Calculated properties

* PbCl2·2H2O (space group P21): r²SCAN+rVV10 net moment 0.00 μB per atom
* KTaO3 (space group Pm-3m), -3.6% biaxial strain in the (001) plane: HSE06@PBE theoretical smallest direct gap 4.587 eV [expt.: unstrained KTaO3 (Pm-3m): smallest direct gap 4.35 eV (single crystal, spectroscopic ellipsometry)]
* BrFHg4 (space group I4mm, #107): r²SCAN+rVV10 with independent particles and HSE06's gap, where absorption reaches 1 per μm (remark: by direct transitions alone, 0.02 eV above the indirect gap) photon energy at which absorption reaches 1 per μm 0.81 eV
* calcium fluoride (space group Fm-3m, #225), (111) plane strained biaxially by +1%: HSE06@PBE theoretical smallest direct gap 9.713 eV [expt.: unstrained CaF2 (Fm-3m): smallest direct gap 12.1 eV (far-UV reflectance)]